Computed values

compound & symmetry & system & theory & remark & result & experiment \\
\hline
Sr3Cu2O4 & Amm2 & - & r2SCAN & - & calculated density 4.62 g/cm3; energy relative to competing phases 187 meV atom⁻¹; cohesion energy 4.75 eV/atom & - \\
LiCaOsH6 & I-4m2 & - & r2SCAN & the magnetic order is undecided & magnetic moment per atom 0.00 μ_B/atom & - \\
H6 La1 Sr1 & No. 166 & - & r2SCAN & - & cell volume per atom 11.5 Å3/atom & - \\
Bi2O2S & Pnnm & - & r²SCAN+rVV10 & - & O-p weight at the VB edge 18 % & - \\
Be1 Li1 O4 P1 & No. 7 & - & r2SCAN & - & theoretical energy gap 7.17 eV & - \\
F2 Pb1 & No. 225 & -2.4% biaxial strain in the (001) plane & vdW-DF & - & theoretical direct gap E$_g$,dir 4.593 eV & unstrained F2 Pb1 (Fm-3m): band gap = 5.84 eV (298 K, reflectance) \\
ZrAsBr & - & sheet, two layers, turned 180°, As over Br & LDA & - & interlayer binding energy of the bilayer 0.135 J m⁻² & - \\
Ca1 F4 O1 Ti1 & No. 7 & - & r2SCAN & - & calculated density 3.08 g/cm3; energy relative to competing phases 9 meV atom⁻¹; cohesion energy 5.73 eV/atom & - \\
rhombohedral Sb & R-3m & at 1 GPa & PBEsol & doubtful & average DOS within approximately ±0.2 eV of the Fermi level 0.096 states/eV per atom; ħω_p (directional average) 2.708 eV; basal-plane Drude plasma energy ħω_p 3.016 eV; directionally averaged resistivity–mean free path product 63.74 10⁻¹⁶ Ω m²; ρλ figure of merit for basal-plane transport 53.83 10⁻¹⁶ Ω m² & - \\
Ga8 N3 P5 & No. 139 & - & MACE-MPA-0 (machine-learned potential) & - & formation energy 0.17 eV/atom & - \\
Ca1 Cu1 Mg1 & No. 62 & - & r²SCAN+rVV10, from the optical spectrum & - & Drude plasma frequency 4.69 eV & - \\
Al3 Cr2 Li1 O8 & No. 44 & - & r²SCAN+U & - & maximum magnetic moment on an individual atom 2.37 μB; magnetisation μ$_{0M}$ 0.00 T; energy gain of the FM state over the most stable alternative spin configuration -33 meV per magnetic atom & - \\
AuAg2Sb & P3m1 & - & SCAN & doubtful & average band velocity magnitude at E$_F$ 11.21 10⁵ m/s & - \\
C1 Cd1 N2 & No. 166 & - & HSE06 & - & formation energy 0.09 eV/atom & - \\
O4 Pt1 U1 & No. 14 & - & r2SCAN & - & compression modulus 115 GPa & - \\
GdMg2P2 & P-3m1 & - & r2SCAN & - & magnetic moment per atom 0.00 μ_B/atom & - \\